First-principles data

crystal & space group & system & observed & method & remark & result \\
\hline
Sn4Ge4SeS7 & P21 & - & - & hybrid DFT (HSE06) & - & calculated band-gap energy (incl. SOC) 1.06 eV \\
(01$\bar{1}$2)-oriented Zn$_3$Rh$_8$Si$_5$ surface & R3 & - & - & DFT (r2SCAN) & - & surface energy γ 1.58 J m-2 \\
K$_2$SeBr$_6$ & Fm$\bar{3}$m & - & - & hybrid DFT (HSE06) & - & calculated smallest direct gap 2.64 eV; calculated band-gap energy (incl. SOC) 2.17 eV \\
Sc$_2$BaO$_4$ & Cmcm & - & - & DFT (r2SCAN) & - & average Bader volume of Ba 20.7 Å^3; average Bader volume of Sc 8.8 Å^3; average Bader volume of O 14.1 Å^3 \\
LaRh3GeB & Cmcm & - & - & DFT (r2SCAN) & - & Ge quadrupolar coupling constant C$_Q$ (absolute value) 52.1 MHz; highest-frequency Ge NQR line 8.67 MHz; V$_{zz}$ at the B nucleus 0.63 ×10²¹ V/m²; asymmetry parameter of the electric field gradient at B 0.17; B quadrupolar coupling constant C$_Q$ (absolute value) 0.623 MHz; highest-frequency B NQR line 0.313 MHz \\
Bi$_2$Te$_7$Cl$_8$ & P$\bar{1}$ & - & - & r2SCAN+rVV10 & - & mean energy of the filled tellurium 5p states measured from the valence band edge -2.97 eV; electron occupation of the 3p subshell per chlorine atom 5.5; mean energy of the filled chlorine 3p states measured from the valence band edge -3.08 eV \\
Ag$_2$YMg & Fm$\bar{3}$m & - & - & DFT (r2SCAN) & - & calculated bandgap energy 0.00 eV \\
Al$_2$InSc$_2$N$_5$ & R$\bar{3}$m & - & - & DFT (LDA) & doubtful: it includes the strain energy of another functional's geometry & enthalpy of formation -1.48 eV atom⁻¹ \\
Fe$_4$SrBaO$_8$ & P$\bar{3}$1m & - & volume 14.88 Å³/atom (diffraction) & r2SCAN+U & - & atomic volume 14.9 Å3/atom \\
PdV$_2$ & P4/nmm & - & - & DFT (r2SCAN) & metallic, and in good metals electrons carry most of the heat & electronic contribution to the thermal conductivity at room temperature (Wiedemann–Franz law) 29 W/m·K; B/G 3.09; longitudinal sound velocity 5.37 km/s; transverse sound velocity 2.55 km/s; mean sound speed 2.87 km/s; Debye temperature θ$_D$ 356 K; minimal lattice thermal conductivity (k$_{min}$) 1.0 W/m·K \\
CuAgF$_6$ & R$\bar{3}$ & -1.2% biaxial strain parallel to (11$\bar{2}$0) & - & hybrid DFT (HSE06) & - & lowest ω$_{opt}$(Γ) (< 0 if imaginary) 128.0 cm-1 \\
AgLi$_2$F$_3$ & P$\bar{3}$m1 & at 6 gigapascals & - & DFT (LDA) & - & absorption edge at α = 10 μm⁻¹ 3.853 eV; reflectance at 589 nm 9.689 %; refractive index n (λ = 589 nm) 1.904; extinction coefficient at 589 nm 0.000; refractive index n (λ = 193 nm) 1.309; extinction coefficient at 193 nm 0.676 \\
Mn$_2$Sr$_2$OSe$_2$F$_2$ & I4/mmm & - & - & DFT (r2SCAN) & - & ω$_{max}$ 487 cm-1; highest zone-center longitudinal optical phonon frequency 486 cm-1; centroid of the phonon DOS 183 cm-1; equivalent Debye temperature for the first phonon frequency moment 351 K; widest phononic band gap 57 cm-1; zero-point energy 34.0 meV atom⁻¹ \\
Ti$_2$Zr$_2$N$_3$ & C2/m & - & - & MACE-MPA-0 (machine-learned potential) & - & bulk modulus B 210 GPa \\
Hf$_4$SiN$_3$ & P6$_3$/mmc & - & - & DFT (r2SCAN) & - & enthalpy of formation -1.53 eV atom⁻¹ \\
GaICl & C2/m & - & - & hybrid DFT (HSE06) & - & calculated bandgap energy 3.07 eV \\
InSc$_2$YO & P4/mmm & - & - & DFT (r2SCAN) & - & enthalpy of formation -1.57 eV atom⁻¹ \\
LiNa$_2$B$_5$P$_2$O$_{14}$ & P2$_1$/m & - & - & DFT (r2SCAN) & - & calculated smallest direct gap 6.12 eV \\
Nb3Ir & Pm-3n & - & - & hybrid DFT (HSE06) & - & lowest ω$_{opt}$(Γ) (< 0 if imaginary) 122.8 cm-1 \\
ordered inverse spinel MnMg$_2$O$_4$ & - & - & - & r2SCAN+U & - & vibrational free energy F$_{vib}$ at T = 50 K 79 meV atom⁻¹; vibrational free energy F$_{vib}$ at T = 100 K 78 meV atom⁻¹; vibrational free energy F$_{vib}$ at T = 200 K 74 meV atom⁻¹; vibrational free energy F$_{vib}$ at T = 298 K 63 meV atom⁻¹; vibrational free energy F$_{vib}$ at T = 600 K -3 meV atom⁻¹; vibrational free energy F$_{vib}$ at T = 1000 K -145 meV atom⁻¹ \\
Cs$_6$HF$_5$ & C2/m & - & - & r2SCAN+rVV10 & - & effective mass of electrons 0.65 m_e \\
LuInI6 & C2 & sheet, 2 layers & - & r2SCAN+D3(BJ) & - & energy of cleavage 0.18 J m-2 \\
ZnAlF$_5$·2H$_2$O & Imma & - & - & r2SCAN shifted to the HSE06 gap & - & refractive index at 589 nm for light polarized along a 1.45; refractive index along the b axis at 589 nm 1.41; refractive index along the c axis at 589 nm 1.43 \\
TmLaO$_3$ & Pnma & thulium on the lanthanum site ($\mathrm{Tm_{La}}$) & - & r2SCAN with HSE06 band edges & further charges may be stable & number of unpaired electrons outside 4f shells in charge state +2 0.00; number of unpaired electrons outside 4f shells in charge state +1 1; number of unpaired electrons outside 4f shells in charge state 0 0.00; number of unpaired electrons outside 4f shells in charge state -2 0.00 \\
tetragonal SrAu$_2$O$_4$(100)/cubic CsF(110) heterojunction & - & - & - & r2SCAN+rVV10 with HSE06 band edges & - & VBO (film relative to the substrate) 1.86 eV; CBO (film relative to the substrate) -2.35 eV \\
Sb3Se2 & R-3m & - & - & r2SCAN+rVV10 & - & atomic volume 27.7 Å3/atom \\
V$_2$H & C2/m & - & - & DFT (r2SCAN) & - & electronic density of states near the Fermi level (within about 0.2 eV) 0.698 states/eV per atom; Fermi velocity averaged over the Fermi surface 3.565 10⁵ m/s; ħω_p (directional average) 5.673 eV; ⟨ρλ⟩ (orientational average) 6.911 10⁻¹⁶ Ω m² \\
Rh$_5$SrP$_2$ & Immm & - & - & r2SCAN, Reuss's bound at 300 K & - & Reuss bulk modulus K$_R$ at room temperature (r2SCAN) 153.1 GPa \\
Rb2NaRhF6 & Fm-3m & - & - & r2SCAN + spin-orbit coupling & - & valence-band Δ$_{SO}$ 0.24 eV; spin-orbit-induced spin splitting in the valence band 0.00 meV; valence-band linear Rashba/Dresselhaus spin-splitting coefficient 0.00 eV Å; conduction-electron spin splitting 0.00 meV; spin-splitting parameter α of the conduction band 0.00 eV Å \\
SnCaTeO$_6$ & P$\bar{3}$1c & electrons & - & r2SCAN + spin-orbit coupling & - & Seebeck coefficient at 600 K and a carrier concentration of 1e+18 cm⁻³ -477 μV K⁻¹; Seebeck coefficient at 600 K and a carrier concentration of 1e+19 cm⁻³ -283 μV K⁻¹; Seebeck coefficient at 600 K and a carrier concentration of 1e+20 cm⁻³ -115 μV K⁻¹ \\
MgRbH$_2$F & P4/mmm & - & - & DFT (LDA) & - & atomic volume 12.8 Å3/atom \\
Sc3Si2 & P4/mbm & Ni substituting for Si, 1 in 12 & - & DFT (LDA) & - & electronic density of states near the Fermi level (within about 0.4 eV) 0.925 states/eV per atom \\